Calculated properties

Crystal; Functional; Volume at 300 K [Å³/atom]; Density at 300 K [g/cm³]; Static bulk modulus [GPa]; Bulk modulus at 0 K [GPa]; Bulk modulus at 300 K [GPa]; Heat capacity at constant pressure at 300 K [J/(mol K)]; lab value
chalcopyrite copper aluminium diselenide (CuAlSe2); r2SCAN; 21.83; 4.73; 72; 71; 69; 92.4; volume = 21.54 Å³/atom (diffraction), density = 4.7 g/cm³ (chalcopyrite), bulk modulus = 84 GPa (chalcopyrite)